Simulation summary

When cubic perovskite BaNbO3 (Pm-3m) is calculated with DFT (r2SCAN), the mean phonon frequency is 308 cm-1, the Debye temperature of the mean phonon frequency is 591 K, the widest phonon gap is 14 cm-1, the zero point energy is 57.3 meV/atom and the isochoric specific heat at 298 K is 0.364 J/(g K). We ran DFT (r2SCAN) on AcRh(AsO₄)₂ (C2/m) and found that its mean electron effective mass is 2.00 electron masses. When RbC₆O₂Br₄ (P2₁2₁2₁) is calculated with hybrid DFT (HSE06), the computed band gap is 1.31 eV. When Mn_Te in TeO₂ (Fdd2) (under the most favorable growth conditions for the defect) is calculated with r2SCAN with HSE06 band edges, the formation energy with Fermi level at valence band top (charge +3) is 0.38 eV, the formation energy with Fermi level at valence band top (charge -1) is 3.66 eV, the formation energy with Fermi level at valence band top (charge -2) is 6.12 eV and the formation energy with Fermi level at valence band top (charge -3) is 10.34 eV. When ordered ScSb₂O₄Br₀.₅Cl₀.₅ (I4/mmm) is calculated with SevenNet-l3i5 (machine-learned potential), the lowest optical phonon at the zone centre (negative if imaginary) is -82.59 cm⁻¹. We ran r2SCAN with HSE06 band edges on V_O in CaZnOS (P6₃mc) (under the most favorable growth conditions for the defect) (remark: further charges may be stable) and found that its formation energy with Fermi level in mid gap is 1.64 eV. We ran r2SCAN+rVV10 on a-Sn–W–Si–O (22.6 at.% Sn, 5.7 at.% W, 3.1 at.% Si and 68.6 at.% O) (remark: a learned potential made the glass) and found that its harmonic heat capacity (100 K) is 0.157 J/(g K), its harmonic heat capacity (150 K) is 0.231 J/(g K), its harmonic heat capacity (200 K) is 0.290 J/(g K), its harmonic heat capacity (250 K) is 0.335 J/(g K), its harmonic heat capacity (300 K) is 0.369 J/(g K) and its harmonic heat capacity (400 K) is 0.415 J/(g K). We ran DFT (r2SCAN) on Ti₅Ta₅Si₆ (Amm2) and found that its formation energy is -0.70 eV per atom. When K₄Mn₃F₁₂ (I4₁/amd) is calculated with r2SCAN+U, the electron density of states mass is 7.3 m_e, the effective density of conduction states at 300 K is 4.9e+20 per cm³, the distance to the next conduction band of its spin is 0.02 eV, the hole mass is 2.9 m_e, the hole density of states mass is 4.3 m_e and the effective density of valence states at 300 K is 2.2e+20 per cm³. We ran PBEsol+SOC on FeNi3 (P4/mmm) (remark: not the ground state) and found that its density of states within about 0.4 eV of the Fermi level is 1.329 states/eV per atom, its largest spin moment on one atom is 2.850 μB and its largest orbital moment on one atom, in size is 0.062 μB. In the lab, FeNi3 (Pm-3m) shows an ordered moment of 2.75 μB (for Fe, neutron diffraction). When FeCrV₄O₁₂ (C2) is calculated with r2SCAN+U, the energy above hull is 48 meV/atom and the density is 3.55 g/cm³. We ran r2SCAN with HSE06 band edges on Laᵢ in La₃AlO₆ (Cmc2₁) and found that its zero phonon line (hole capture at charge +2) is 4.18 eV, its relaxation energy (hole capture at charge +2) is 0.88 eV, its mean phonon energy (hole capture at charge +2) is 52 meV, its lower bound on the Huang Rhys factor (hole capture at charge +2) is 16.7, its classical barrier to nonradiative capture (hole capture at charge +2) is 3.12 eV and its emission peak if radiative (hole capture at charge +2) is 3.30 eV. When AuInGa2 (R3m) is calculated with DFT (r2SCAN), the electrons per atom (filled shells, Ga 4s) is 1.3, the band centre from the Fermi level (filled shells, Ga 4s) is -5.98 eV, the electrons per atom (filled shells, Ga 4p) is 2.0 and the band centre from the Fermi level (filled shells, Ga 4p) is -3.73 eV. We ran r2SCAN+rVV10 with HSE06 band edges on Sn on In's site in CuInTe2 (I-42d) and found that its emission width at 300 K (hole capture at charge 0) is 0.24 eV. We ran r2SCAN+U shifted to the HSE06 gap on Y2NiAlO6 (P21/c) and found that its computed onset above band gap is 0.13 eV, its onset of direct absorption at 10 per μm is 3.05 eV, its direct absorption at 589 nm is 0.00 per μm and its efficiency of an ideal solar cell 0.5 μm thick by direct absorption is 11.7 %. We ran DFT (r2SCAN) on CaNb₃Se₆ (P6₃/mcm) and found that its colour CIELAB (L*) is 69, its colour CIELAB (a*) is -3, its colour CIELAB (b*) is 1 and its colour CIELAB (C*) is 3.